Simulation summary

Tl2Co3ScF12 [C2/m] by r2SCAN+U -> μ_0M 0.13 T, spin polarisation at the Fermi level 11 %
monoclinic MnZnBaF7 [P21/c] by r2SCAN+U -> μ_0M 0.35 T
trigonal YLi2Rb3F9 [P-3m1] by r²SCAN -> μ_0M 0.052 T, spin polarisation at the Fermi level -100 %
orthorhombic Ni2Fe [Pnma] by r²SCAN -> μ_0M 1.58 T, spin polarisation at the Fermi level -52 % [measured: Ni2Fe (alloy, Fm-3m): saturation moment per atom = 1.444 μB (2 K, SQUID)]
Ac3Ni2ScO9 [P-3m1] by r2SCAN+U -> μ_0M 0.13 T, spin polarisation at the Fermi level 100 %
monoclinic Ti2CuBa2F14 [C2/c] by r2SCAN+U -> μ_0M 0.042 T
BaLaSi [Pnma] by r²SCAN -> μ_0M 0.099 T, spin polarisation at the Fermi level 27 %
CoZnSn [P21/m] by r²SCAN -> μ_0M 0.29 T, spin polarisation at the Fermi level -18 %